Simulation summary

Compound  Symmetry  Case  measured  Method  Remark  Result
U₂Al₃C₄  P6₃/mmc, #194  -  -  DFT-PBE  -  magnetic moment 0.00 μB/atom
WRuN  R3m  -  -  SevenNet-l3i5 (machine-learned potential)  without LO-TO splitting  ω_max(Γ) 701 cm⁻¹
V₅P₃N  P6₃/mcm, #193  -  -  DFT-r2SCAN  -  mass per unit volume 5.84 g/cm3; ΔE vs. competing phases 93 meV/atom; energy of cohesion 5.19 eV per atom; DOS at the Fermi level 0.59 per eV per atom
ZrIr₃  Pm-3m, #221  cell parameters taken from TiIr₃  -  vdW-DF2  -  elastic tensor component C44 214.5 GPa; Poisson's ratio (Voigt–Reuss–Hill average) 0.285; speed of sound (longitudinal, polycrystalline) 5.474 km/s; polycrystalline transverse sound velocity 3.002 km/s; elastic-constant Debye temperature T_D 398.2 K
NaCl-type NdN  -  -  volume 17.18 Å³/atom (diffraction)  DFT-r2SCAN  -  average volume per atom 17.2 Å^3/atom
TiTa₂C₃  P-3m1, #164  -  -  DFT-PBEsol  -  bulk resistivity at room temperature 15.5 micro-ohm cm
ThBe₂B₆  Immm, #71  -  -  DFT-r2SCAN  -  mass per unit volume 6.41 g/cm3; energy of cohesion 5.85 eV per atom; DOS at the Fermi level 0.192 per eV per atom
Li₅MnCl₇  P2/m, #10  -  -  r²SCAN+U+rVV10  the magnetic order is undecided  magnetic moment 0.38 μB/atom
Cs₂RuO₄Cl₂  R3m, #160  -  -  DFT-r2SCAN  -  magnetic moment 0.00 μB/atom
fluorite-type CoSi₂  -  pressure: 6 GPa  CoSi2 (Fm-3m) at ambient pressure: volume 12.87 Å³/atom (diffraction)  DFT-PBEsol  -  average volume per atom 12.2 Å^3/atom
HfNiGe  F-43m  -  -  DFT-PBE  -  calculated energy band gap 0.58 eV
ordered AlOBr₀.₅Cl₀.₅  Pmm2, #25  -  -  r²SCAN+rVV10  -  bulk modulus K 54 GPa
zinc-blende AlAs  -  ε_[001] = -1%, uniaxial  unstrained AlAs (F-43m): volume 22.67 Å³/atom (diffraction)  GFN1-xTB (tight binding)  -  average volume per atom 21.7 Å^3/atom
SrPb₂AcO₆  Imm2, #44  -  -  DFT-PBE  -  average volume per atom 16.4 Å^3/atom
GaAl₂PN₄  I-42m, #121  -  -  DFT-PBEsol  -  density of states within about 0.2 eV of the Fermi energy 0.162 states/eV per atom
CrSO₄  C2/c, #15  -  -  r²SCAN+U  -  mass per unit volume 3.29 g/cm3
Mg2CdIn  I4/mmm  -  -  r²SCAN, for the best-conducting or the mean polarisation  -  lowest plasmon energy for the electric field along the most conductive direction or averaged over directions 10.67 eV
SrSc2Si2  P4mm  -  -  DFT-PBE  -  harmonic average of the effective mass of holes over crystal directions 0.836 m_e
TaNbCo₃Ga  P-6m2, #187  ε_[0001] = -2.4%, uniaxial  -  DFT-r2SCAN  -  calculated energy band gap 0.00 eV
Na₃LuI₆  C2, #5  -  -  r²SCAN+rVV10  -  mass per unit volume 4.54 g/cm3; ΔE vs. competing phases 27 meV/atom; energy of cohesion 3.14 eV per atom
MnFeSiN₃  Cc, #9  -  -  DFT-r2SCAN  -  maximum on-site magnetic moment 3.67 μB; magnetization 0.00 T
Mn2PN3  P1  -  -  r²SCAN+rVV10  -  mass per unit volume 4.49 g/cm3; energy of cohesion 4.69 eV per atom
LiAuSb  F-43m, #216  -  -  r²SCAN+rVV10  -  formation energy -0.47 eV per atom
Li₂MgI₄  I-42m, #121  -  -  r²SCAN+rVV10  -  largest squared coupling factor of the longitudinal thickness mode 2.0 %; maximum longitudinal piezoelectric coefficient d_33 8.9 pC/N; piezoelectric coefficient e_33 along the direction of its maximum 0.15 C m⁻²; largest thin-film transverse piezoelectric coefficient e31,f 0.14 C m⁻²; g_33,max 201.2 mV m/N; largest ratio of the squared effective piezoelectric coefficient e31,f to the absolute permittivity 0.5 GPa